First-principles data

## CsCl-type AlNi
DFT-PBEsol results
G (polycrystalline average): 79.6 GPa
isotropic Young's modulus: 207 GPa
Poisson's ratio of a randomly oriented polycrystal: 0.302
single-crystal elastic constant C11: 227 GPa
single-crystal elastic constant C12: 148 GPa
single-crystal elastic constant C13: 148 GPa
measured: shear modulus = 76 GPa, Young's modulus = 190 GPa, Poisson's ratio = 0.313 (298 K), C11 = 211.5 GPa (single crystal), C12 = 143.2 GPa (B2)

## PRe₂ (Pnma)
vdW-DF-cx results
G (polycrystalline average): 195 GPa
isotropic Young's modulus: 486 GPa
Poisson's ratio of a randomly oriented polycrystal: 0.246
single-crystal elastic constant C11: 664 GPa
single-crystal elastic constant C12: 216 GPa
single-crystal elastic constant C13: 204 GPa

## tetragonal F₂Zn
vdW-DF3-opt2 results
G (polycrystalline average): 34.1 GPa
isotropic Young's modulus: 92.5 GPa
Poisson's ratio of a randomly oriented polycrystal: 0.357
single-crystal elastic constant C11: 122 GPa
single-crystal elastic constant C12: 96.9 GPa
single-crystal elastic constant C13: 90.1 GPa
measured: shear modulus = 39.37 GPa (rutile, 296 K, Hill average from single-crystal elastic constants, ultrasonic pulse), Poisson's ratio = 0.341 (rutile, 298 K, Hill average of single-crystal constants, ultrasonic pulse), C11 = 125.5 GPa, C12 = 91.8 GPa, C13 = 83 GPa

## Ta (Im-3m)
revTPSS results
G (polycrystalline average): 71.8 GPa
isotropic Young's modulus: 193 GPa
Poisson's ratio of a randomly oriented polycrystal: 0.346
single-crystal elastic constant C11: 284 GPa
single-crystal elastic constant C12: 172 GPa
single-crystal elastic constant C13: 172 GPa
measured: shear modulus = 70 GPa, Young's modulus = 186.33 GPa (bcc), Poisson's ratio = 0.342 (fiber), C11 = 267 GPa (bcc), C12 = 161 GPa (single crystal, 300 K)

## perovskite F₃KMg
r²SCAN+D3 results
G (polycrystalline average): 53.5 GPa
isotropic Young's modulus: 131 GPa
Poisson's ratio of a randomly oriented polycrystal: 0.229
single-crystal elastic constant C11: 156 GPa
single-crystal elastic constant C12: 43.1 GPa
single-crystal elastic constant C13: 43.1 GPa
measured: shear modulus = 47 GPa (cubic perovskite), Poisson's ratio = 0.233 (cubic perovskite, 293 K, Hill average of single-crystal elastic constants, ultrasonic pulse), C11 = 138 GPa, C12 = 44.1 GPa (298 K, ultrasonic pulse superposition)

## crocoite (CrO₄Pb)
DFT-r2SCAN results
G (polycrystalline average): 21.6 GPa
isotropic Young's modulus: 56.3 GPa
Poisson's ratio of a randomly oriented polycrystal: 0.304
single-crystal elastic constant C11: 110 GPa
single-crystal elastic constant C12: 20.4 GPa
single-crystal elastic constant C13: 30.7 GPa

## chalcopyrite CuGaSe₂
vdW-DF-cx results
G (polycrystalline average): 28.2 GPa
isotropic Young's modulus: 74.3 GPa
Poisson's ratio of a randomly oriented polycrystal: 0.317
single-crystal elastic constant C11: 91.2 GPa
single-crystal elastic constant C12: 56.3 GPa
single-crystal elastic constant C13: 56.3 GPa

## Fe₅O₁₂Tb₃ garnet
rVV10 results
G (polycrystalline average): 66.7 GPa
isotropic Young's modulus: 175 GPa
Poisson's ratio of a randomly oriented polycrystal: 0.309
single-crystal elastic constant C11: 243 GPa
single-crystal elastic constant C12: 107 GPa
single-crystal elastic constant C13: 107 GPa

## Al₂Be₃O₁₈Si₆ (P6/mcc)
r²SCAN0 results
G (polycrystalline average): 83.0 GPa
isotropic Young's modulus: 218 GPa
Poisson's ratio of a randomly oriented polycrystal: 0.315
single-crystal elastic constant C11: 329 GPa
single-crystal elastic constant C12: 140 GPa
single-crystal elastic constant C13: 131 GPa
measured: shear modulus = 78.76 GPa (beryl, single crystal, 298 K, sample of density 2.724 g/cm3, Hill average from single-crystal elastic constants, ultrasonic pulse), Poisson's ratio = 0.306 (beryl, single crystal, 298 K, sample of density 2.724 g/cm3, Hill average from single-crystal elastic constants, ultrasonic pulse), C11 = 297.1 GPa (beryl), C12 = 128.9 GPa (hexagonal, single crystal, 298 K), C13 = 114.5 GPa (beryl, single crystal, 298 K)

## AsCNb₂ MAX phase (P6₃/mmc)
r²SCAN0 results
G (polycrystalline average): 154 GPa
isotropic Young's modulus: 380 GPa
Poisson's ratio of a randomly oriented polycrystal: 0.232
single-crystal elastic constant C11: 400 GPa
single-crystal elastic constant C12: 121 GPa
single-crystal elastic constant C13: 165 GPa

## rutile GeO₂
optB86b-vdW results
G (polycrystalline average): 127 GPa
isotropic Young's modulus: 321 GPa
Poisson's ratio of a randomly oriented polycrystal: 0.259
single-crystal elastic constant C11: 279 GPa
single-crystal elastic constant C12: 171 GPa
single-crystal elastic constant C13: 160 GPa
measured: shear modulus = 150 GPa (tetragonal, isotropic average), Young's modulus = 378 GPa (tetragonal, isotropic average), Poisson's ratio = 0.26 (tetragonal), C11 = 337.2 GPa (single crystal, ultrasonics), C12 = 188.2 GPa (single crystal, ultrasonics), C13 = 187.4 GPa (rutile structure, 298 K)

## cubic BH₄Rb (F-43m)
optB86b-vdW results
G (polycrystalline average): 8.58 GPa
isotropic Young's modulus: 21.6 GPa
Poisson's ratio of a randomly oriented polycrystal: 0.260
single-crystal elastic constant C11: 37.9 GPa
single-crystal elastic constant C12: 3.6 GPa
single-crystal elastic constant C13: 3.6 GPa

## CsCl-type ClH₄N (P-43m)
BLYP results
G (polycrystalline average): 9.18 GPa
isotropic Young's modulus: 23.8 GPa
Poisson's ratio of a randomly oriented polycrystal: 0.295
single-crystal elastic constant C11: 39.9 GPa
single-crystal elastic constant C12: 9.0 GPa
single-crystal elastic constant C13: 9.0 GPa

## B₄Mn (P2₁/c)
vdW-DF2 results
G (polycrystalline average): 219 GPa
isotropic Young's modulus: 502 GPa
Poisson's ratio of a randomly oriented polycrystal: 0.149
single-crystal elastic constant C11: 463 GPa
single-crystal elastic constant C12: 72.5 GPa
single-crystal elastic constant C13: 73.8 GPa

## AlHO₂ (Pmn2₁)
DFT-HSE06 results
G (polycrystalline average): 143 GPa
isotropic Young's modulus: 334 GPa
Poisson's ratio of a randomly oriented polycrystal: 0.169
single-crystal elastic constant C11: 436 GPa
single-crystal elastic constant C12: 74.1 GPa
single-crystal elastic constant C13: 107 GPa
measured: shear modulus = 145.2 GPa (single crystal, Brillouin scattering)

## GeO₃Sr (Pm-3m)
vdW-DF-cx results
G (polycrystalline average): 129 GPa
isotropic Young's modulus: 311 GPa
Poisson's ratio of a randomly oriented polycrystal: 0.209
single-crystal elastic constant C11: 314 GPa
single-crystal elastic constant C12: 111 GPa
single-crystal elastic constant C13: 111 GPa